Simulation summary

Y8Ge5Te (I-4, No. 82) | r2SCAN meta-GGA | energy of formation -1.05 eV per atom
BaCaSi (Pnma, No. 62), at T = 600 K | r2SCAN meta-GGA | lattice thermal conductivity 1.0 W/(m K) | isotopically pure lattice thermal conductivity 1.0 W/(m K) | lattice thermal conductivity in 100 nm grains 0.81 W/(m K) | lattice thermal diffusivity 0.81 mm²/s | isochoric heat capacity 1.24 MJ/(m³ K) | heat capacity weighted anharmonic linewidth percent of frequency 4.4
CaYRh2As2 (P-3m1, No. 164) | r2SCAN meta-GGA | states at the Fermi level 0.87 per eV per atom
Zr2PS2 (R-3m, No. 166) | r2SCAN+rVV10 | colour CIELAB (L*) 58 | colour CIELAB (a*) 13 | colour CIELAB (b*) -6 | colour CIELAB (C*) 14
P63/mmc Dy(0001) on P63/mmc La(0001) | r2SCAN+rVV10 | work of separation 1.93 J/m² | shortest distance across 3.28 Å | contact potential 0.0143 eV
Nb6PtSb (Pm-3) | r2SCAN meta-GGA | energy of formation -0.33 eV per atom
PbInTiBr6 (P1, No. 1) | r2SCAN+U+rVV10 | magnetisation 0.042 T
P63/mmc NbSe2(0001) contact to R-3m CuGaO2(01-12) | r2SCAN+rVV10 with HSE06 band edges (remark: this method failed a lab check: a barrier's change between two metals on one substrate) | electron barrier 1.52 eV | hole barrier 0.92 eV
Li3MnV2Se6 (C2/m, No. 12) | r2SCAN meta-GGA | states at the Fermi level per eV per atom of its element (Mn 3d) 0.51 | states at the Fermi level per eV per atom of its element (V 3d) 0.27 | states at the Fermi level per eV per atom of its element (Se 4p) 0.27
Hf2MoAu (P4/mmm, No. 123) | HSEsol | density of states within about 0.2 eV of the Fermi level 0.613 states/eV per atom | mean Fermi velocity 4.672 10⁵ m/s
LaInTe2 (R-3m, No. 166) | HSE06 hybrid DFT | calculated band gap 0.58 eV
hexagonal close-packed Ru | r2SCAN meta-GGA | volume 13.6 Å³ per atom [experiment: volume 13.57 Å³/atom (diffraction)]
Pb3Zn4Te7 (Cm) | BEEF-vdW | hole mass (harmonic mean over directions) 0.688 m_e
Ti5Ga2Sb (I4/mcm, No. 140) | r2SCAN meta-GGA | states at the Fermi level per eV per atom of its element (Ti 3d) 1.10 | states at the Fermi level per eV per atom of its element (Ga 4s) 0.009 | states at the Fermi level per eV per atom of its element (Ga 4p) 0.18 | states at the Fermi level per eV per atom of its element (Sb 5s) 0.004 | states at the Fermi level per eV per atom of its element (Sb 5p) 0.059
Y2Al2C3 (R-3m, No. 166) | r2SCAN meta-GGA | volume 13.9 Å³ per atom
Zn11Se10 (P-4m2, No. 115) | HSE06 hybrid DFT | calculated least direct gap 2.14 eV